| formula | space group | system | lab value | functional | remark | result |
|---|---|---|---|---|---|---|
| sigma-Ni2P2O7 | P21/c | - | volume 10.71 Å³/atom (diffraction) | r2SCAN+U | - | volume 10.4 Å³ per atom |
| tetragonal Y2S | P4/nmm | (001) slab | - | DFT (r2SCAN) | - | surface energy 0.66 J/m² |
| Nb3B2(110)/AlPO4(0001) | - | - | - | r2SCAN+rVV10 with HSE06 band edges | this method failed a lab check: a barrier's change between two metals on one substrate | electron barrier 2.42 eV; hole barrier 5.42 eV |
| hexagonal Ba3InRuIrO9 | P63mc | - | - | DFT (r2SCAN) | - | largest spin moment within a sphere 1.14 μB; best other order less best altermagnet -18 meV per magnetic atom |
| double perovskite Ba2YSbO6 | - | Zr incorporated on the Y sublattice | - | DD-RSH-CAM | - | transition level above valence band (+1/-1) 5.53 eV; transition level below conduction band (+1/-1) 1.62 eV |
| tetragonal K2HfTaO6 | I4/mmm | - | - | DFT-PBEsol | - | density of states within about 0.4 eV of the Fermi level 0.478 states/eV per atom |
| trigonal Ga3Al3TeSe2S3 | P31m | (0001) plane strained biaxially by +1% | - | rVV10 | without LO-TO splitting | highest zone-center phonon 390 cm⁻¹ |
| GaN with an a-Hf0.9Zn0.1O1.38N0.35 overlayer | - | - | - | r2SCAN with hybrid band edges | a learned potential made the glass | hole barrier 0.124 eV |
| orthorhombic CdVO3 | Pnma | - | net moment 0.2 μB/atom (roughly, at 2 K, by SQUID magnetometry, on a polycrystal) | r2SCAN+U | - | magnetisation 0.17 T |
| rhombohedral HfW2Mn9 | R-3m | - | - | DFT (r2SCAN) | - | nearest neighbours (Mn–Mn) 2.37 Å; nearest neighbours (W–Mn) 2.79 Å; nearest neighbours (Hf–Mn) 2.83 Å |
| hexagonal Tb2Ni12As7 | P-6 | - | - | DFT (r2SCAN) | - | electrons per atom (filled shells, Tb 5d) 2.5; band centre from the Fermi level (filled shells, Tb 5d) -3.32 eV; electrons per atom (filled shells, Ni 3d) 8.9; band centre from the Fermi level (filled shells, Ni 3d) -2.11 eV; electrons per atom (filled shells, As 4s) 1.6; band centre from the Fermi level (filled shells, As 4s) -12.62 eV |
| β-AlInxGa1−xO3 (x = 0.5)/β-(AlxGa1−x)2O3 (x = 0.125) heterojunction (substrate: β-Al0.25Ga1.75O3(−201)) | - | - | - | a dielectric-dependent hybrid+SOC | this method failed a lab check: barrier for holes | hole barrier from the first layer into the second 0.275 eV |
| cubic Cs8PtAu6 | Fm-3m | - | - | DFT (r2SCAN) | - | density 5.24 g/cm³; energy above competing phases 83 meV/atom; cohesive energy 2.35 eV/atom |
| cubic Rh6Al2B | Fm-3m | - | - | DFT (r2SCAN) | - | colour CIELAB (L*) 85; colour CIELAB (a*) -3; colour CIELAB (b*) 6; colour CIELAB (C*) 7 |
| Remeika phase Y3Co4Ge13 | - | - | - | DFT (r2SCAN) | - | field gradient Vzz (Y) 6.10 ×10²¹ V/m²; field gradient's asymmetry (Y) 0.00; field gradient Vzz (Co) 1.90 ×10²¹ V/m²; field gradient's asymmetry (Co) 0.00; quadrupole coupling size (Co) 19.3 MHz; highest NQR line (Co) 4.13 MHz |
| orthorhombic SrScF5 | Immm | - | - | DFT (r2SCAN) | - | gap slope with pressure 56.3 meV/GPa; calculated gap slope with log volume -3.64 eV; calculated least direct gap slope with log volume -3.64 eV; hydrostatic bulk modulus 64.7 GPa |
| tetragonal MgSm2Y | P4mm | - | - | hybrid DFT (HSE06) | - | calculated band gap 0.00 eV |
| rhombohedral Cd2HgSe3 | R3 | Mg incorporated on the Cd sublattice (site 2 of 2), site fraction 1/8 | - | DFT-PBEsol | - | substitution energy -1.26 eV |
| tetragonal gallium orthoniobate | I-4 | - | - | DFT (r2SCAN) | - | lowest optical phonon at the zone centre (negative if imaginary) 11.30 cm⁻¹; mean electronic relative permittivity 2.352; long-wavelength refractive index (mean over directions) 1.534; birefringence (extraordinary less ordinary index) 0.000 |
| RbSr2USe5 | Immm | - | - | r2SCAN+rVV10 shifted to the HSE06 gap | - | calculated onset above band gap 0.10 eV; onset of direct absorption at 10 per μm 2.19 eV; direct absorption at 589 nm 5.3 per μm; efficiency of an ideal solar cell 0.5 μm thick by direct absorption 26.5 % |
| orthorhombic NiPt2F11 | Ibam | - | - | r2SCAN+U+rVV10 | - | site moments (Ni) 1.79 μB; site moments (Pt) 0.18 μB |
| K4OF2 | Pbam | - | - | DFT (r2SCAN) | - | formation energy -2.14 eV per atom |
| tetragonal LaMgZr2 | P4mm | - | - | DFT (r2SCAN) | - | electrons outside the atoms per formula unit 0.15 |
| orthorhombic magnesium ditantalate | Pbcn | - | - | DFT (r2SCAN) | - | highest polar longitudinal frequency 904 cm-1 |
| brookite titanium(IV) oxide | Pbca | O interstitial, defect formation energy minimized over growth conditions | - | r2SCAN with HSE06 band edges | further charges may be stable | formation energy with Fermi level at valence band top (charge +1) 1.84 eV; formation energy with Fermi level at valence band top (charge 0) 2.89 eV; formation energy with Fermi level at valence band top (charge -1) 6.29 eV |
| tetragonal InAlSb2 | P-4m2 | missing Sb atom | - | hybrid DFT (HSE06) | further charges may be stable | transition level above valence band (+1/0) 0.79 eV; transition level below conduction band (+1/0) 0.46 eV; transition level above valence band (0/-1) 0.80 eV; transition level below conduction band (0/-1) 0.46 eV; transition level above valence band (-1/-3) 1.23 eV; transition level below conduction band (-1/-3) 0.03 eV |
| orthorhombic K2Cu2STe | Amm2 | lattice parameters set to Rb2Cu2STe values | - | DFT (LDA) | - | calculated smallest direct gap 1.318 eV |
| monoclinic thallium arsenic selenide | Cm | (111) slab | - | r2SCAN+rVV10 | - | surface energy 0.21 J/m² |
| monoclinic C11H18N4S3 | P21 | - | - | r2SCAN+rVV10 | - | energy above hull 173 meV/atom; cohesive energy 4.39 eV/atom; density 1.48 g/cm³ |